Compound & Symmetry & System & Method & Remark & Theoretical band-gap energy [eV] & expt. \\
\hline
Cd2N4NbW & #187 & - & PBEsol+DMFT & - & 0.0 & - \\
C5H3NO5 & #15 & - & DFT-HSE06 & - & 3.3 & - \\
Ag2HgGeS2Te2 & C2 & -4.5% uniaxial strain along [010], other dimensions held & DFT-HSE06 & - & 0.9 & - \\
B2LaPt6 & #166 & - & DFT-r2SCAN & - & 0.0 & - \\
magnesium tin nitride (MgSnN2) & #166 & - & DFT-HSE06 & - & 3.2 & MgSnN2 (alloy, Fm-3m): band gap 2.3 eV \\
InGa7Te3Se5 & P3m1 & - & HSE06+D3 & - & 1.0 & - \\
BaO6W2 & #12 & - & DFT-HSE06 & - & 2.5 & - \\
CdGe2HgO6 & #15 & - & DFT-r2SCAN & - & 2.1 & - \\
CaNi0.25Fe0.75Si2O6 & #15 & configurationally random alloy & DFT-HSE06 & - & 3.5 & - \\
cubic CsPbCl3 & Pm-3m & - & HSE06, corrected for spin-orbit coupling & - & 1.6 & - \\
GeP7 & #14 & - & DFT-r2SCAN & - & 0.8 & - \\
C7H4ONBr & P21 & - & DFT-HSE06 & - & 3.5 & - \\
Y5Sc3Sb8 & R-3m & - & DFT-r2SCAN & - & 0.0 & - \\
ordered InSb0.75P0.25 & #25 & - & GW (G0W0@HSE06) & - & 0.3 & - \\
Ba2S6WZn & #225 & - & DFT-HSE06 & - & 0.4 & - \\
GeIn2Te4 & R3m & - & r²SCAN+rVV10+SOC & - & 0.0 & - \\
Al2GaP3 & #44 & - & DFT-HSE06 & - & 2.3 & - \\
C2Hf3Rh2 & #164 & - & DFT-r2SCAN & - & 0.0 & - \\
ordered Hg0.75Zn0.25S & #38 & keeping the Hg3ZnSe4 lattice & DFT-HSE06 & - & 0.6 & - \\
Bi2O11Ra6 & #1 & - & DFT-HSE06 & - & 2.9 & - \\
Au2LaSr & #38 & - & DFT-r2SCAN & - & 0.0 & - \\
FrGaO2 & #122 & keeping the FrInO2 lattice & DFT-r2SCAN & doubtful & 2.2 & - \\
Pb2YFe3O8 & P4/mmm & - & DFT-r2SCAN & - & 0.0 & - \\
AgGa(SeO4)2 & C2/m & - & DFT-HSE06 & - & 3.2 & - \\
ScSe2 & #59 & - & DFT-HSE06 & doubtful: the cell's symmetry or starting geometry may have kept it from a lower structure & 0.0 & - \\
KNp4O12 & #229 & - & DFT-HSE06 & - & 1.8 & - \\
Ti2SnO6 & P-31m & - & DD-r²SCANH with spin-orbit coupling & - & 3.9 & - \\
perovskite BaZrS3 & Pnma & - & r²SCAN+rVV10 & - & 1.3 & band gap 1.96 eV (orthorhombic perovskite, single crystal, 80 K, photoluminescence) \\
Ba2S3 & #8 & - & DFT-HSE06 & - & 2.9 & - \\
Ac4Al3O12V & #229 & - & DFT-HSE06 & - & 3.0 & - \\
NbZrGe2O8 & P-42m & - & DFT-HSE06 & - & 0.0 & - \\
Cl2F2KRb & #63 & - & HSE03 & - & 4.4 & - \\